DFT results

At the HSE12s level, monoclinic NiHf2Si2 (C2/m) (+1.2% (001) biaxial strain) shows a calculated band gap E_g of 0.00 eV. At the DFT (r2SCAN) level, tetragonal Mo3Sc2GeB2 (I4cm) shows a calculated band gap E_g of 0.00 eV. According to WC, rhombohedral rubidium azide (RbN3) (R-3m) has a calculated band gap E_g of 4.33 eV. At the hybrid DFT (HSE06) level, trigonal ScMgLiTe3 (P-31m) shows a calculated band gap E_g of 1.41 eV. At the hybrid DFT (HSE06) level, monoclinic MgSrBaSi2O7 (P2_1) shows a calculated band gap E_g of 6.30 eV. According to DFT (r2SCAN), SrPtCuAs2 (P4/nmm) has a calculated band gap E_g of 0.00 eV. According to hybrid DFT (HSE06), monoclinic TaSbSe4 (C2/m) has a calculated band gap E_g of 0.00 eV. At the hybrid DFT (HSE06) level, tetragonal vanadium tetrabromide (VBr4) (P-42m) shows a calculated band gap E_g of 1.82 eV. According to hybrid DFT (HSE06), HfZrPtSe6 (P3m1) (-1% biaxial strain in the (0001) plane) has a calculated band gap E_g of 0.56 eV. At the hybrid DFT (HSE06) level, monoclinic AuLiBr4 (P2_1/c) shows a calculated band gap E_g of 1.83 eV. According to r2SCAN+rVV10, orthorhombic HgKCsGe (Pbcm) has a calculated band gap E_g of 0.51 eV. According to hybrid DFT (HSE06), tetragonal NbTiN2 (P4/mmm) has a calculated band gap E_g of 0.00 eV. At the r2SCAN+rVV10 level, RbSrTaSe4 (P21/m) shows a calculated band gap E_g of 2.27 eV. At the HSE06, corrected for spin-orbit coupling level, cubic barium tin oxide shows a calculated band gap E_g of 2.61 eV. As measured, BaSnO3 (Pm-3m) has a band gap of 3.1 eV (perovskite). According to hybrid DFT (HSE06), tetragonal Al5P4As (I-4) (pressurized to 1.5 GPa) has a calculated band gap E_g of 2.21 eV. At the HSEsol level, ZrAl2Ge (I4/mmm) shows a calculated band gap E_g of 0.00 eV. According to DFT (r2SCAN), UIn3 (Pm-3m) has a calculated band gap E_g of 0.00 eV. Measurements on UIn3 (Pm-3m) find a band gap of 0 eV (a metal, no gap). According to hybrid DFT (HSE06), orthorhombic In3Al2Ga2P7 (Imm2) has a calculated band gap E_g of 2.27 eV. At the DFT (r2SCAN) level, orthorhombic Hf2CdCaO6 (Pmc2_1) shows a calculated band gap E_g of 3.86 eV. At the hybrid DFT (HSE06) level, Ti7MoN8 (Fm-3m) shows a calculated band gap E_g of 0.00 eV. At the hybrid DFT (HSE06) level, tetragonal RuNiSrGe2 (I-4m2) shows a calculated band gap E_g of 0.00 eV. At the hybrid DFT (HSE06) level, trigonal TmCaCsBr6 (P312) (remark: 4f levels left out) shows a calculated band gap E_g of 6.09 eV. At the OFR2 level, trigonal Sn4SSe6Te (P3m1) (uniaxial strain ε = +4.5% along [11-20]) shows a calculated band gap E_g of 0.00 eV. According to DFT (r2SCAN), orthorhombic samarium oxyfluoride (SmOF) (Pnma) (remark: 4f levels left out) has a calculated band gap E_g of 5.66 eV. At the hybrid DFT (HSE06) level, Cs2ThBr4Cl2 (C2/m) shows a calculated band gap E_g of 5.38 eV. According to hybrid DFT (HSE06), tetragonal Zn2CdMgS4 (I-42m) has a calculated band gap E_g of 3.19 eV. According to OFR2, hexagonal Pt5W (P-62m) (pressurized to 1.5 GPa) has a calculated band gap E_g of 0.00 eV. At the DFT (r2SCAN) level, α-strontium diphosphate shows a calculated band gap E_g of 5.88 eV. According to DFT (r2SCAN), tetragonal RhTa2Zr2 (I4/mmm) has a calculated band gap E_g of 0.00 eV. According to WC, a (001) film of MgZrSb (about 7 Å thick (on the ordered crystal's own axes)) has a calculated band gap E_g of 0.00 eV. According to DFT (r2SCAN), La4InGe2 (I-42d) has a calculated band gap E_g of 0.00 eV. At the DFT (r2SCAN) level, tetragonal Ni4ZrSi2 (P4_2/mnm) shows a calculated band gap E_g of 0.00 eV.